CuLaNi (Pmma, no. 51) was studied in r2SCAN meta-GGA, where its spectral extent of optical hyperbolicity equals 0.00 eV and its average interband ε₂ between 800 and 2500 nm equals 36.
KNaO5SmTa (P4/nmm, no. 129) was studied in r2SCAN meta-GGA, where its high-frequency dielectric constant ε∞ equals 3.26, its ionic dielectric constant equals 9.13, its RI equals 1.81, its Δn equals 0.051, its optical reflectivity at photon energies below Eg equals 0.083 and its αe equals 13.7 Å³ per formula unit.
Mg8Ni5O16 (Pmmm, no. 47) was studied in HSE06 hybrid DFT, where its ΔEf equals -2.03 eV/atom.
Within HSE06 hybrid DFT, the germanium-hydrogen pair (Ge_Y–H_i) in cubic O3Y2 is found to have a metastable (+/2+) charge transition level above the VBM of 3.81 eV, a metastable (+/2+) charge transition level below the CBM of 1.84 eV, a metastable (0/+) charge transition level above the VBM of 2.64 eV, a metastable (0/+) charge transition level below the CBM of 3.02 eV, a metastable (-/0) charge transition level above the VBM of 4.74 eV and a metastable (-/0) charge transition level below the CBM of 0.92 eV.
Within r2SCAN meta-GGA, Rh5Zr3 (Cmcm, no. 63) is found to have a worst-axis ρ0λ of 28.5 ×10⁻¹⁶ Ω m².
A copper substitutional on cadmium (Cu_Cd) in CdMg2Te4Zn (Amm2, no. 38) (1-in-4 replacement) was studied in r2SCAN meta-GGA, where its calculated largest eigenvalue gap in the neighborhood of the Fermi level equals 1.675 eV and its calculated E_gap (HOMO-LUMO) equals 0.000 eV.
GeLi2Zn (P6_3/mmc, no. 194) was studied in r2SCAN meta-GGA, where its stiffness matrix element C11 equals 146 GPa, its stiffness matrix element C12 equals 32.0 GPa, its stiffness matrix element C13 equals 4.9 GPa, its stiffness matrix element C33 equals 76.6 GPa and its stiffness matrix element C44 equals 28.8 GPa.
amorphous Sb23Se77 was studied in r²SCAN+rVV10 (remark: a learned potential made the glass), where its harmonic specific heat at 100 K equals 0.213 kJ/(kg K), its harmonic specific heat at 150 K equals 0.244 kJ/(kg K), its harmonic specific heat at 200 K equals 0.259 kJ/(kg K), its harmonic specific heat at 250 K equals 0.266 kJ/(kg K), its harmonic specific heat at 300 K equals 0.270 kJ/(kg K) and its harmonic specific heat at 400 K equals 0.275 kJ/(kg K).
AlO6Sc3 (R-3, no. 148) (T = 300 K) was studied in r2SCAN meta-GGA, where its κL ∥ a (within one 100 nm grain) equals 11 W m⁻¹ K⁻¹, its κL along b in a single 100 nm grain equals 11 W m⁻¹ K⁻¹ and its lattice thermal conductivity along the c axis within a single 100 nm grain equals 9.2 W m⁻¹ K⁻¹.
Within r2SCAN meta-GGA, ScTe (P6_3/mmc, no. 194) is found to have a current spin polarization P (majority minus minority) of 0.00 %, a smallest unscreened plasma frequency for any polarisation direction of 1.74 eV, a highest Drude plasma frequency along any direction of 2.53 eV, a ρ × λ of 30.5 10⁻¹⁶ Ω m², a (ρλ)_min (best transport axis) of 26.6 10⁻¹⁶ Ω m² and a resistivity–mean free path product along the least favorable axis of 42.9 10⁻¹⁶ Ω m².
Within r²SCAN+rVV10, LuNO4 (Aem2, no. 39) is found to have a B/G of 1.52, a vl of 3.87 km s⁻¹, a shear wave velocity of 2.29 km s⁻¹, an average elastic wave velocity vm of 2.54 km s⁻¹, a Debye temperature θD of 334 K and a minimum lattice contribution to the thermal conductivity of 0.92 W m⁻¹ K⁻¹.
K2CdThTe4 (P2/m) was studied in EV93, where its average high-frequency dielectric constant equals 6.477 and its long-wavelength index of refraction (isotropic average) equals 2.545.
Within r2SCAN meta-GGA, CoCrIrW (Pmmm, no. 47) is found to have a mean combined spin moment of each Cr atom and the polarization it induces of 1.65 μ_B and a mean combined spin moment of each Co atom and the polarization it induces of 0.71 μ_B.
TlGeIO6 (P312) was studied in r²SCAN shifted to the HSE06 gap, where its ordinary refractive index at 589 nm equals 1.95 and its n (E ∥ c, λ = 589 nm) equals 1.97.
Mn3Si (Fm-3m, no. 225) was studied in DFT (PBEsol), where its resistivity ρ at 300 K equals 40.0 μΩ-cm. As measured, Mn3Si (Fm-3m) has a resistivity of 160 μΩ cm (single crystal, 300 K, four-probe).
Within isotropic Eliashberg theory in r²SCAN, CuRh3Y2 (R-3m, no. 166) (spin-orbit: if heavy) is found to have an isotropic Eliashberg Tc (r2SCAN, SOC-corrected where applicable) of 0.2 K.
Electron self-trapping in MgN2Zr (I4_1/amd, no. 141) was studied in r2SCAN meta-GGA (remark: no self-trapped carrier was found), where its stabilisation energy of the self-trapped state equals 0.00 eV.
Within r2SCAN meta-GGA, Ca4BiPO (I4mm) is found to have a largest squared electromechanical coupling factor for thickness-shear vibration of 1.1 %, a maximum effective transverse piezoelectric coefficient e31,f of 0.26 C m⁻² and a largest energy harvesting figure of merit e31,f²/ε of 0.38 GPa.
Co10LaSc (Pmmm, no. 47) was studied in r2SCAN meta-GGA, where its local magnetic moment on La equals -0.27 μ_B and its local magnetic moment on Sc equals -0.34 μ_B.
Sn3GeO8 (P-4m2) (-1% biaxial strain in the (110) plane) was studied in DFT (PBEsol), where its static k value equals 16.2.
Within MACE-MPA-0 (machine-learned potential), VSe (P63/mmc) (-2.4% biaxial strain in the (0001) plane) (remark: not the ground state) is found to have a volume per atom of 17.6 Å³ per atom. In experiments on unstrained VSe (P63/mmc), the volume is 16.59 Å³/atom (diffraction).
Within HSE06 hybrid DFT, Ag2AlBS4 (I-4, no. 82) is found to have a calculated lowest direct bandgap of 3.424 eV.
Within HSE06 hybrid DFT, Ca3P14Si8 (P2_1/c, no. 14) is found to have a high-frequency dielectric constant ε∞ of 9.17, a RI of 3.03, a Δn of 0.114, an optical reflectivity at photon energies below Eg of 0.254 and an αe of 90.1 Å³ per formula unit.
B13C3N12 (P-6) was studied in HSE06 hybrid DFT, where its calculated band-gap energy equals 0.96 eV.